{"formula": "TaTlS4", "sg": "C2/c, no. 15", "xc": "r²SCAN+rVV10 shifted to the HSE06 gap", "calculated energy difference ΔE (absorption onset minus band gap) [eV]": 0.00, "photon energy hν at the 10 per micron onset of direct absorption [eV]": 2.26, "linear absorption coefficient (direct transitions, 589 nm) [per μm]": 8.2, "η_max of an ideal 0.5 μm thick solar cell (direct transitions only) [%]": 29.1}
{"formula": "sinoite (Si2N2O)", "case": "B–F defect pair (BSi–FO)", "xc": "HSE06", "metastable (0/−1) CTL above the VBM [eV]": 6.39, "metastable (0/−1) CTL below the CBM [eV]": 0.22}
{"formula": "CdKRbTe", "sg": "F-43m, no. 216", "xc": "LDA", "volume [Å^3/atom]": 34.1}
{"formula": "HfCoRbS3", "sg": "P21/m, no. 11", "xc": "r2SCAN", "ΔE_hull [meV per atom]": 0.0, "atomization energy per atom [eV atom⁻¹]": 4.88, "density [g/cm3]": 5.00, "ΔEf with SOC [eV atom⁻¹]": -1.431}
{"formula": "Cu2ThP2", "sg": "P-3m1, no. 164", "xc": "r2SCAN", "K/G": 2.72, "longitudinal wave speed cL [km s⁻¹]": 4.75, "transverse acoustic velocity [km s⁻¹]": 2.36, "average sound velocity [km s⁻¹]": 2.65, "Debye characteristic temperature [K]": 300, "lower limit of lattice thermal conductivity [W/mK]": 0.76}
{"formula": "Zn2Mg3Sr4", "sg": "C2/m, no. 12", "xc": "r2SCAN", "N_4d(EF) of Sr in states/(eV·Sr atom)": 0.99, "N_3d(EF) of Zn in states/(eV·Zn atom)": 0.005}
{"formula": "NiZnP2O7", "sg": "P21/c, no. 14", "xc": "r²SCAN+U", "Ni NQCC (absolute value) [MHz]": 9.30, "highest-frequency Ni NQR line [MHz]": 4.71}
{"formula": "AgTlRb2Cl4", "sg": "Cmcm, no. 63", "xc": "r²SCAN+rVV10", "volume [Å^3/atom]": 31.6}
{"formula": "RuY6O12", "sg": "R-3, no. 148", "xc": "r2SCAN", "average partial charge on yttrium by Bader partitioning [e]": 2.23, "average partial charge on ruthenium by Bader partitioning [e]": 2.28, "average partial charge on oxygen by Bader partitioning [e]": -1.31}
{"formula": "Ta2ZrTiN4", "sg": "P3m1", "xc": "PBEsol", "minimum optical phonon frequency ω_min at the Γ point (imaginary modes negative) [1/cm]": 85.99, "phonon-limited in-plane resistivity ρab at 300 K [μΩ·cm]": 55.49, "ρph(300 K) along c [μΩ·cm]": 34.37, "electron-phonon coupling strength λ": 0.688, "mean free path of electrons at 300 K [nm]": 4.043}
{"formula": "GdVO4", "sg": "I41/amd", "xc": "HSE06", "remark": "the magnetic order is undecided", "largest atomic magnetic moment [Bohr magnetons]": 6.89, "Js [T]": 0.00, "lowest energy among non-FM spin configurations, referenced to FM [meV per magnetic atom]": -1}
{"formula": "PbSn3Nb2", "sg": "Fdd2, no. 43", "xc": "rMS-RPBEl", "density of states within about 0.4 eV of the Fermi energy [states/eV per atom]": 0.532}
{"formula": "MgCdSe2", "sg": "P-4m2", "xc": "r²SCAN and r²SCAN+rVV10", "highest linear electro-optical (Pockels) coefficient [pm/V]": 2.63, "maximum n³r [pm/V]": 30.9, "maximum n³r/ε with ε along the applied field [pm/V]": 3.85}
{"formula": "Ir5Cr4V", "sg": "P4/mmm, no. 123", "xc": "r2SCAN", "calculated bandgap energy [eV]": 0.00}
{"formula": "TmMnO3", "sg": "P63cm", "xc": "r²SCAN+U", "effective density of states in the valence band at 300 K [per cm³]": 3.1e+20, "energy separation to the next valence band of the same spin [eV]": 0.00, "E_VBM − E_VBM(opposite spin) [eV]": 0.49}
{"formula": "InAlSc2", "sg": "Fm-3m, no. 225", "xc": "r2SCAN", "formation energy from the elements [eV atom⁻¹]": -0.48}
{"formula": "CoSmSb2", "sg": "P4/nmm, no. 129", "xc": "PBEsol", "plasma frequency per spin channel [eV]": 2.3, "DOS at EF per spin channel [per eV per atom]": 0.26, "electron-phonon coupling strength for carriers of either spin": 0.34, "electron–phonon transport coupling constant λtr for carriers of either spin": 0.36}
{"formula": "Na3As-type Rb3Sb", "case": "p-type transport", "xc": "r²SCAN + SOC", "remark": "The undoped crystal's own electrons and holes change the coefficient by 10 μV/K or more up to 10¹⁹ per cm³ at 600 K and up to 10²⁰ at 900 K, and the second set's often at heavier doping and lower temperature too. Those values, of which some even have their sign reversed, hang on the gap, and on giving electrons and holes the same relaxation time. r2SCAN usually makes a gap too narrow. HSE06 gives these bands a gap of 0.59 eV", "S at carrier concentration 1e+18 cm⁻³ and T = 900 K [uV/K]": -215, "S at carrier concentration 1e+19 cm⁻³ and T = 900 K [uV/K]": -215, "S at carrier concentration 1e+20 cm⁻³ and T = 900 K [uV/K]": 173, "S at carrier concentration 1e+21 cm⁻³ and T = 900 K [uV/K]": 207}
{"formula": "MoRh2O6", "sg": "P-31m, no. 162", "xc": "r2SCAN", "volume [Å^3/atom]": 10.4, "measured": "MoRh2O6 (P42/mnm): volume 10.68 Å³/atom (diffraction)"}
{"formula": "diaspore-type GaO2H", "xc": "DD-r²SCANH with spin-orbit coupling", "lowest direct band-to-band transition energy minus band gap in DD-r2SCANH [eV]": 0.00}
{"formula": "SrC8", "sg": "P6/mmm, no. 191", "xc": "r2SCAN", "volume [Å^3/atom]": 11.6}
{"formula": "amorphous Ge68Ti32 oxide", "xc": "r²SCAN+rVV10", "remark": "a learned potential made the glass", "density [g/cm3]": 3.752, "elastic modulus [GPa]": 59.003, "⟨CN_cation⟩": 4.365, "bond length averaged over all bonds [Å]": 1.789, "E_form [eV atom⁻¹]": -2.197}
{"formula": "Pu(SO4)(TeO3)", "sg": "P21/c", "xc": "r²SCAN+rVV10", "formation energy from the elements [eV atom⁻¹]": -2.05}
{"formula": "ZnCuRu2", "sg": "P4mm, no. 99", "xc": "r2SCAN", "N_4d(EF) of Ru in states/(eV·Ru atom)": 0.70, "N_3d(EF) of Cu in states/(eV·Cu atom)": 0.14, "N_3d(EF) of Zn in states/(eV·Zn atom)": 0.013}
{"formula": "GaRhRuZr", "sg": "F-43m, no. 216", "case": "substitutional Ti on the Zr site (TiZr), 1 out of 8", "xc": "PBEsol", "density of states within about 0.4 eV of the Fermi energy [states/eV per atom]": 0.165}
{"formula": "CuHgInTe3", "sg": "Cm", "case": "electrons", "xc": "r²SCAN + SOC", "remark": "The undoped crystal's own electrons and holes change the coefficient by 10 μV/K or more up to 10¹⁸ per cm³ at 300 K, up to 10¹⁸ at 600 K and up to 10¹⁹ at 900 K, and the second set's often at heavier doping and lower temperature too. Those values hang on the gap, and on giving electrons and holes the same relaxation time. r2SCAN usually makes a gap too narrow. HSE06 gives these bands a gap of 0.34 eV", "S at carrier concentration 1e+18 cm⁻³ and T = 600 K [uV/K]": -76, "S at carrier concentration 1e+19 cm⁻³ and T = 600 K [uV/K]": -94, "S at carrier concentration 1e+20 cm⁻³ and T = 600 K [uV/K]": -109}
{"formula": "Nb2Ca2O7", "sg": "P-1, no. 2", "case": "at 600 kelvin", "xc": "r2SCAN", "upper cut-off frequency enclosing 50% of the integrated spectral thermal conductivity κ(ω) for 100 nm grains [1/cm]": 63, "upper cut-off frequency enclosing 90% of the integrated spectral thermal conductivity κ(ω) for 100 nm grains [1/cm]": 571}
{"formula": "Co6RhPt", "sg": "P-6m2", "xc": "r2SCAN", "Co spin moment magnitude (with SOC) [Bohr magnetons]": 2.03, "Rh spin moment magnitude (with SOC) [Bohr magnetons]": 0.79, "Pt spin moment magnitude (with SOC) [Bohr magnetons]": 0.38, "total spin magnetic moment with spin-orbit coupling [μB per formula unit]": 12.44}
{"formula": "NaYSe2", "sg": "R-3m", "xc": "r²SCAN+rVV10", "elastic modulus c11 [GPa]": 99.0, "elastic modulus c12 [GPa]": 25.2, "elastic modulus c13 [GPa]": 23.5, "elastic modulus c33 [GPa]": 63.3, "elastic modulus c44 [GPa]": 26.8, "elastic modulus c14 [GPa]": 6.3}
{"formula": "Cs2KRhC6N6", "sg": "P21/c, no. 14", "case": "p-type transport", "xc": "r²SCAN + SOC", "remark": "The holes are so heavy that they may hop rather than move in bands, which the calculation assumes", "S at carrier concentration 1e+18 cm⁻³ and T = 900 K [uV/K]": 823, "S at carrier concentration 1e+19 cm⁻³ and T = 900 K [uV/K]": 625, "S at carrier concentration 1e+20 cm⁻³ and T = 900 K [uV/K]": 426, "S at carrier concentration 1e+21 cm⁻³ and T = 900 K [uV/K]": 228}
{"formula": "Au2NaK3Sb2", "sg": "Pm, no. 6", "xc": "v2-sregTM", "hole effective mass mh* harmonically averaged over directions [m0]": 0.956}
{"formula": "Zn3Au4", "sg": "R-3, no. 148", "xc": "r2SCAN", "mean Bader atomic volume of gold [Å³]": 19.5, "mean Bader atomic volume of zinc [Å³]": 11.3}